Simulation summary

Crystal	Symmetry	Case	observed	Functional	Remark	Result
Nb3Te4	P63/m	-	-	r²SCAN+rVV10	-	rms displacement along one axis at 298 K (Nb) 0.078 Å; rms displacement along one axis at 298 K (Te) 0.079 Å
MoTi4N4	I4/m	-	-	DFT (r2SCAN)	-	mean Bader charge (Ti) 1.69 e; mean Bader charge (Mo) 0.45 e; mean Bader charge (N) -1.80 e
AlGaP2	P-4m2	at 300 K	-	DFT (r2SCAN)	-	median free path (heat carriers) 330 nm; median speed (heat carriers) 3.5 km/s; median lifetime (heat carriers) 91 ps
Cs8CmO6	P-1	-	-	r²SCAN+rVV10 shifted to the HSE06 gap	-	calculated onset above band gap 0.08 eV; onset of direct absorption at 10 per μm 3.67 eV; direct absorption at 589 nm 1.3 per μm; efficiency of an ideal solar cell 0.5 μm thick by direct absorption 16.3 %
HfO2	Pmn21	+3.38% shear strain between [100] and [010]	-	DFT-PBEsol	-	energy relative to the unstrained cell 3.606 meV/atom; shear stress 3.077 GPa
Co3DyB2	P6/mmm	-	-	DFT (r2SCAN)	-	permittivity at 633 nm (ε1) -0.67; permittivity at 633 nm (ε2) 21
mackinawite (FeS)	-	-	Debye temperature 257 K (tetragonal anti-PbO type, single crystal, calorimetric, relaxation calorimetry)	r²SCAN+rVV10	-	mean phonon frequency 231 cm-1; Debye temperature of the mean phonon frequency 443 K; widest phonon gap 68 cm-1; zero point energy 42.9 meV/atom; isochoric specific heat at 298 K 0.504 J/(g K)
Bi3PtBa3	C2/m	-	-	r²SCAN+rVV10	-	states at Fermi level with spin-orbit coupling 0.48 per eV per atom
CdPbSTe	R3m	-	-	DFT-PBEsol	-	volume 31.3 Å³ per atom
SrMg4Ir	Pmma	-	-	DFT (r2SCAN)	-	calculated band gap 0.00 eV
C20H20F6O4PS12	P-1	-	-	r²SCAN+rVV10	-	states at the Fermi level 0.088 per eV per atom
RbNa2InBr6	R3	-	-	r²SCAN+rVV10	-	volume 32.0 Å³ per atom
Mg5CaAs4	P-3m1	-	-	r²SCAN shifted to the HSE06 gap	-	calculated onset above band gap 0.61 eV; onset of direct absorption at 10 per μm 2.79 eV; direct absorption at 589 nm 0.59 per μm; efficiency of an ideal solar cell 0.5 μm thick by direct absorption 13.7 %
Sn5GeSe6	C2/m	-	-	DFT-PBEsol	-	bulk modulus 56 GPa
A15 Zr3Au	Pm-3n	(221) surface	-	r²SCAN+rVV10	-	work function 3.59 eV
YLiSeTe	P3m1	-	-	WC	-	volume 27.6 Å³ per atom
CaO3	Aea2	-	-	DFT (r2SCAN)	-	density 3.03 g/cm³; energy above competing phases 90 meV/atom; cohesive energy 4.17 eV/atom
PtSr4O6	R-3c	-	-	DFT (r2SCAN)	-	highest mode slope 5.1 cm-1/GPa; highest mode Gruneisen parameter 0.94; least Gruneisen parameter of modes from 50 cm-1 0.7; bulk modulus 105 GPa
hafnon (HfSiO4)	-	-1.5% uniaxial strain along [110]	unstrained HfSiO4 (I41/amd): volume 10.73 Å³/atom (diffraction)	DFT-PBEsol	-	volume 10.6 Å³ per atom
Cu2Si	Fm-3m	-	-	DFT (r2SCAN)	-	volume 13.7 Å³ per atom
ReHfSi	P-62m	on the lattice of TaReSi	-	BLYP	-	density of states within about 0.2 eV of the Fermi level 0.256 states/eV per atom
δ-Pd2Al3	P-3m1	-1% biaxial strain in the (11-20) plane	-	DFT-PBEsol	-	lowest optical phonon at the zone centre (negative if imaginary) 147.3 cm⁻¹
YbBO3H	P21/c	-	-	DFT (r2SCAN)	-	calculated band gap with spin-orbit coupling 0.00 eV
UO2F2	R-3m	-	-	r²SCAN+rVV10 shifted to the HSE06 gap	-	refractive index at long wavelengths 1.68; electronic permittivity 2.84; refractive index at 589 nm 1.70; birefringence at long wavelengths 0.303; birefringence at 589 nm 0.310; Abbe number 60
VNICl3	P-1	at 300 K	-	r²SCAN+U+rVV10	-	median speed (heat carriers along the worst direction) 0.88 km/s; median lifetime (heat carriers along the worst direction) 8.7 ps
Y4CSb2	I4/mmm	-	-	r²SCAN+rVV10	-	shear modulus 35.9 GPa; Young's modulus 92.8 GPa; Poisson ratio 0.29; density 5.71 g/cm³; hydrostatic bulk modulus 74.5 GPa; universal anisotropy index 1.2
LaP7 (011)	P21/c	top layer a half-occupied layer of P, then 2 P and LaP2, from the bulk band edges	-	DFT (r2SCAN)	-	surface ionization energy 5.47 eV
BaMg2Ti2O7	Imm2	(100) surface, ending in BaMg2Ti2O7 over BaMg2Ti2O7, from the bulk band edges	-	hybrid DFT (HSE06)	-	surface ionization energy 5.74 eV
marcasite-type FeP2	Pnnm	C on P's site, in the growth that favours it most	-	r²SCAN with HSE06 band edges	further charges may be stable	formation energy with Fermi level at valence band top (charge +2) 1.79 eV; formation energy with Fermi level at valence band top (charge +1) 2.56 eV; formation energy with Fermi level at valence band top (charge 0) 3.33 eV; formation energy with Fermi level at valence band top (charge -1) 4.29 eV
AsGaO2S	P4mm	-	-	hybrid DFT (HSE06)	-	density 4.910 g/cm³; mean distance to the nearest neighbour 2.045 Å; lattice constant a 3.590 Å; lattice constant c 5.477 Å; mean distance from the As site to its 4 nearest neighbours 2.125 Å
CaWSe4	I41/a	-	-	LC-ωPBE+SOC	-	calculated band gap 5.37 eV
ilmenite-type NaNbO3	R-3	-	-	DFT (r2SCAN)	-	hole mass (in the ab plane) 3.4 m_e; hole mass (along c) 18 m_e